Computed values

tetragonal HgZn4Te5 (space group I-4, No. 82); r²SCAN+rVV10; V/N: 29.3 Å^3/atom
cubic Rb2AgMoI6 (space group Fm-3m, No. 225); DFT-HSE06; V/N: 39.3 Å^3/atom
tetragonal NbSiC (space group P4/nmm, No. 129); r²SCAN+SOC; V/N: 11.9 Å^3/atom
hexagonal cesium cadmium bromide (space group P6_3/mmc, No. 194); r²SCAN+rVV10; V/N: 33.6 Å^3/atom [expt.: CsCdBr3 (P63mc): volume 34.87 Å³/atom (293 K, diffraction)]
rhombohedral ZrTiCo4 (space group R-3m, No. 166); DFT-r2SCAN; V/N: 13.2 Å^3/atom
SnO2 (space group I-42d); RPBE; V/N: 22.9 Å^3/atom [expt.: SnO2 (P42/mnm): volume 11.97 Å³/atom (diffraction)]
Na2O (space group Fm-3m); DFT-r2SCAN; V/N: 13.8 Å^3/atom [expt.: volume 14.25 Å³/atom (diffraction)]
NaLiAu (space group Pnma); DFT-r2SCAN; V/N: 20.5 Å^3/atom
tetragonal RbSi2P3 (space group P-4m2, No. 115); DFT-PBEsol; V/N: 21.6 Å^3/atom
antifluorite potassium telluride, pressure: 4.5 GPa; PBE+D4; V/N: 37.0 Å^3/atom [expt.: K2Te (Fm-3m) at ambient pressure: volume 45.15 Å³/atom (diffraction)]
orthorhombic MnCo2H3 (space group Cmmm, No. 65); DFT-r2SCAN; V/N: 6.7 Å^3/atom
PaPS (space group P4/nmm); r²SCAN+rVV10; V/N: 19.3 Å^3/atom
trigonal MoTiC2 (space group P-3m1, No. 164); PET-OMat-S (machine-learned potential); V/N: 10.7 Å^3/atom
orthorhombic La4O4Se3 (space group Amm2, No. 38); DFT-r2SCAN; V/N: 21.2 Å^3/atom [expt.: volume 21.02 Å³/atom (298 K, diffraction)]
tetragonal BaPd2InSn (space group P4/nmm, No. 129); DFT-r2SCAN; V/N: 24.6 Å^3/atom
rhombohedral Ca7MgTi8O24 (space group R3, No. 146); DFT-r2SCAN; V/N: 11.2 Å^3/atom
tetragonal Mn3PtN (space group P4/mmm, No. 123); DFT-r2SCAN; V/N: 13.0 Å^3/atom [expt.: Mn3PtN (Pm-3m): volume 12.53 Å³/atom (diffraction)]
ZnSiO3 (space group Imm2), +2% biaxial strain in the (010) plane; PET-OMat-S (machine-learned potential); V/N: 9.3 Å^3/atom [expt.: unstrained ZnSiO3 (C2/c): volume 11.05 Å³/atom (diffraction)]
anticotunnite lithium sulfide; r²SCAN+D4; V/N: 14.2 Å^3/atom [expt.: Li2S (Fm-3m): volume 15.62 Å³/atom (diffraction)]
c-boron arsenide, uniaxial strain ε = +3% along [111]; SCAN; V/N: 14.0 Å^3/atom [expt.: unstrained BAs (F-43m): volume 13.63 Å³/atom (diffraction)]
Tl2BaSnS4 (space group Cc); r²SCAN+rVV10; V/N: 28.1 Å^3/atom
Li2TiSiO5 (space group P4/nmm); DFT-PBEsol; V/N: 10.1 Å^3/atom
hexagonal CsSnAs (space group P6_3mc, No. 186); PET-MAD-S 1.6 (machine-learned potential); V/N: 36.1 Å^3/atom
monoclinic Mo2(NH3)3Cl6 (space group Cm, No. 8); r²SCAN+rVV10; V/N: 14.1 Å^3/atom